{"formula": "MgPt", "sg": "P-6m2", "xc": "PET-OMAD-S (machine-learned potential)", "entropy at 298.15 K [J/(mol K)]": 73.36}
{"formula": "hexagonal molybdenum monophosphide (MoP)", "case": "P = 6 GPa", "xc": "PET-OMAD-S (machine-learned potential)", "entropy at 298.15 K [J/(mol K)]": 40.16}
{"formula": "Be (beryllium)", "sg": "P6_3/mmc, no. 194", "experiment": "standard entropy = 9.54 J/(mol K) (Mg type, 298 K)", "xc": "PBE", "entropy at 298.15 K [J/(mol K)]": 8.869}
{"formula": "Na1 P1 Sn1", "sg": "P6_3mc, no. 186", "xc": "PBEsol", "entropy at 298.15 K [J/(mol K)]": 110.49}
{"formula": "V2C (vanadium hemicarbide)", "sg": "P-3m1, no. 164", "experiment": "V2C (phase not stated): standard entropy = 51 J/(mol K) (298 K)", "xc": "PET-OMAD-S (machine-learned potential)", "entropy at 298.15 K [J/(mol K)]": 47.97}
{"formula": "wurtzite aluminum monophosphide (AlP)", "experiment": "AlP (F-43m): standard entropy = 11.3 cal/(mol K) (298 K)", "xc": "PBEsol", "entropy at 298.15 K [J/(mol K)]": 42.98}
{"formula": "Be1 S2 Zn1", "sg": "P-4m2, no. 115", "xc": "PET-OMAD-S (machine-learned potential)", "entropy at 298.15 K [J/(mol K)]": 89.08}
{"formula": "CuAu-type NbIr", "xc": "PET-OMAD-S (machine-learned potential)", "entropy at 298.15 K [J/(mol K)]": 73.94}
{"formula": "As2 Be2 Ca1", "sg": "P-3m1, no. 164", "xc": "PET-OMAD-S (machine-learned potential)", "entropy at 298.15 K [J/(mol K)]": 120.90}
{"formula": "Be1 Se1 Te1 Zn1", "sg": "R3m, no. 160", "xc": "PBEsol", "entropy at 298.15 K [J/(mol K)]": 123.88}
{"formula": "2H-carborundum (SiC)", "sg": "P6_3mc, no. 186", "case": "P = 6 GPa", "experiment": "SiC (α, P63mc) at ambient pressure: standard entropy = 16.6 J/(mol K) (298 K)", "xc": "PBEsol", "entropy at 298.15 K [J/(mol K)]": 16.780}
{"formula": "Al1 Na1 Si1", "sg": "P4/nmm, no. 129", "case": "P = 6 GPa", "xc": "PET-OMAD-S (machine-learned potential)", "entropy at 298.15 K [J/(mol K)]": 74.34}
{"formula": "ordered Si0.5Sn0.5", "sg": "P3m1, no. 156", "xc": "PBEsol", "entropy at 298.15 K [J/(mol K)]": 31.45}
{"formula": "LiNO3 (lithium nitrate)", "sg": "R-3c, no. 167", "experiment": "standard entropy = 90 J/(mol K) (298 K)", "xc": "PET-OMAD-S (machine-learned potential)", "entropy at 298.15 K [J/(mol K)]": 82.20}
{"formula": "CaAl2Si2-type BaMg2As2", "xc": "PBEsol", "entropy at 298.15 K [J/(mol K)]": 172.00}
{"formula": "hcp rhenium (Re)", "case": "P = 4 GPa", "experiment": "Re (P63/mmc) at ambient pressure: standard entropy = 36.9 J/(mol K) (298.15 K, evaluated compilation)", "xc": "PET-OMAD-S (machine-learned potential)", "entropy at 298.15 K [J/(mol K)]": 37.02}